Compound & Space group & Case & Theory & Remark & Result & experiment \\
\hline
Sn(100)/corundum-type Al2O3(0001) interface & - & - & r2SCAN+rVV10 with HSE06 band edges & - & ΦBn 4.75 eV & - \\
Cd2HgMg3Te6 & #8 & - & PET-MAD-S 1.6 (machine-learned potential) & - & bulk modulus B 37 GPa & - \\
AsSb & #194 & - & LDA & - & computed band-gap energy 0.0 eV & AsSb (R3m): band gap 0 eV (metallic, no gap) \\
Im-3m Li(100) on Pm-3m CsPbF3(100) & - & - & r2SCAN+rVV10 & this method failed a lab check: work of separation & work of separation W_sep 0.730 J/m2 & - \\
Ag2Cs3CuF9 & #12 & - & r2SCAN+U & - & convex hull distance ΔE_hull 19 meV per atom; theoretical density 5.65 g/cm^3 & - \\
monoclinic ErLiO2 & - & - & GW (G₀W₀@r2SCAN) & 4f levels left out & computed lowest direct bandgap 6.62 eV; quasiparticle renormalization factor Z at the VBM 0.78; Z(CBM) 0.85 & - \\
MgMn2Se3 & #71 & - & r²SCAN & - & average on-site plus induced spin moment μs per Mn 4.87 μ_B & - \\
RbHgCl2F & P21/m & - & r2SCAN+rVV10 & - & ΔHf -1.7 eV atom⁻¹ & - \\
As6GdS36Sb17 & #6 & - & r2SCAN+rVV10 & the magnetic order is undecided & magnetic moment 0.1 μB/atom & - \\
CS2Se3Y6 & #12 & - & r²SCAN & - & shear modulus μ 58.5 GPa; Young's modulus E 144 GPa; Poisson's ratio σ 0.23; theoretical density 5.37 g/cm^3; B 90.3 GPa; universal anisotropy index A^U 0.62 & - \\
N4Ru & #2 & - & r2SCAN+D3(BJ) & - & ΔHf 0.5 eV atom⁻¹ & - \\
Hg4PbTe5 & #166 & - & HISS & doubtful & near-Fermi-level density of states (DOS, window half-width ≈ 0.2 eV) 0.322 states/eV per atom & - \\
forsterite (Mg2SiO4) & Pnma & - & HSE06 & - & ΔHf -2.9 eV atom⁻¹ & formation enthalpy -512.9 kcal/mol, or -3.177 eV/atom (forsterite, 298 K) \\
TlBO2 & Pnma & - & r2SCAN+rVV10 & - & theoretical density 6.92 g/cm^3; decomposition energy (negative if stable) 65 meV per atom; cohesion energy 5.51 eV atom⁻¹ & - \\
Hg7Se6Te & #160 & - & mBEEF & doubtful: it includes the strain energy of another functional's geometry & ΔHf -0.2 eV atom⁻¹ & - \\
Au2La3Pd & #65 & - & r²SCAN & - & hyperbolic bandwidth 0.00 eV; avg. Im ε_inter for λ from 800 to 2500 nm 19 & - \\
InZn5 & #123 & - & PET-OMAD-S (machine-learned potential) & - & volume 16 A^3/atom & - \\
Ba2O3Sr & #70 & - & r²SCAN & - & cV(298 K) 0.338 J/g·K & - \\
CoCrO12V4 & #1 & - & HSE06 & - & computed lowest direct bandgap 1.63 eV & - \\
Al5CrZr & #123 & - & r²SCAN & - & principal EFG component Vzz at the Zr site -4.23 ×10²¹ V/m²; EFG asymmetry parameter η at the Zr site 0.00; Zr quadrupolar coupling constant CQ (absolute value) 18.0 MHz; highest-frequency Zr NQR line 5.41 MHz; principal EFG component Vzz at the Cr site -0.61 ×10²¹ V/m²; EFG asymmetry parameter η at the Cr site 0.00 & - \\
WFeRh2 & I4/mmm & - & r²SCAN & - & absolute local spin moment on W including SOC 0.24 μ_B; absolute local spin moment on Fe including SOC 2.95 μ_B; absolute local spin moment on Rh including SOC 0.15 μ_B; total spin mag. moment incl. SO coupling 2.84 μB per formula unit & - \\
HfNb2Zn & #123 & - & r²SCAN & - & absorption cross section per unit volume of a small sphere in water from 400 to 700 nm 12 μm²/μm³; absorption cross section per unit volume of a small sphere in water from 700 to 1350 nm 4.3 μm²/μm³ & - \\
Li7N24Nb12 & #2 & - & r²SCAN & - & near-Fermi-level density of states (DOS, window half-width ≈ 0.4 eV) 0.154 states/eV per atom; isotropic shear modulus μ (Hill approximation) 43.10 GPa; modulus of elasticity (Hill average) 111.6 GPa; ν_VRH 0.295; speed of sound (longitudinal, polycrystalline) 5.566 km/s; polycrystalline transverse sound velocity 3.000 km/s & - \\
cubic Mg2Sn(111)/cubic Rb2PtCl6(111) interface, fit 2 & - & - & r2SCAN+rVV10 with HSE06 band edges & - & valence band offset of Mg2Sn with respect to Rb2PtCl6 2.09 eV; conduction band offset of Mg2Sn with respect to Rb2PtCl6 -0.882 eV & - \\
cubic AlAs(110)/tetragonal AlInP2(100) [zincblende (110)] interface, fit 2 & - & - & HSE06 & not checked against measurements & valence band offset of AlAs with respect to AlInP2 0.15 eV; conduction band offset of AlAs with respect to AlInP2 -0.06 eV & - \\
AsLiNpO6 & #2 & - & r2SCAN+U & - & principal EFG component Vzz at the Li site -0.081 ×10²¹ V/m²; EFG asymmetry parameter η at the Li site 0.94; Li quadrupolar coupling constant CQ (absolute value) 0.078 MHz; highest-frequency Li NQR line 0.044 MHz; principal EFG component Vzz at the As site -1.35 ×10²¹ V/m²; EFG asymmetry parameter η at the As site 0.10 & - \\
ordered Hg0.5Zn0.5SiO3 & #156 & - & B3LYP & - & computed band-gap energy 1.5 eV & - \\
BiCa2Mg2P2SbSr2 & #8 & - & HSE06 & - & computed band-gap energy 1.3 eV & - \\
Ca2Cu4Ga3Sn & #115 & - & r²SCAN & - & Drude plasma frequency 5.33 eV; Fermi velocity vF (rms) 7.17 ×10⁵ m/s; ρλ 13.2 ×10⁻¹⁶ Ω m²; lowest plasma frequency ωp 2.35 eV; maximum Drude plasma frequency 6.31 eV; product of resistivity and electron mean free path along the most favourable axis 9.53 ×10⁻¹⁶ Ω m² & - \\
ZnBeTe2 & Pmn21 & electrons & HSE06 with spin–orbit coupling & - & Seebeck coefficient (1e+18 cm⁻³ doping, 900 K) -648 μV K⁻¹; Seebeck coefficient (1e+19 cm⁻³ doping, 900 K) -452 μV K⁻¹; Seebeck coefficient (1e+20 cm⁻³ doping, 900 K) -267 μV K⁻¹; Seebeck coefficient (1e+21 cm⁻³ doping, 900 K) -129 μV K⁻¹ & - \\
HfS3Se3Ti2 & #156 & - & r2SCAN+D3(BJ) & - & volume 22 A^3/atom & - \\
ordered Ga0.5Al0.5Sb & #115 & Si_Al defect, at the chemical potential limit most favorable to the defect & r2SCAN+rVV10 with HSE06 band edges & - & energy of defect formation with the Fermi level at the gap centre 0.69 eV & - \\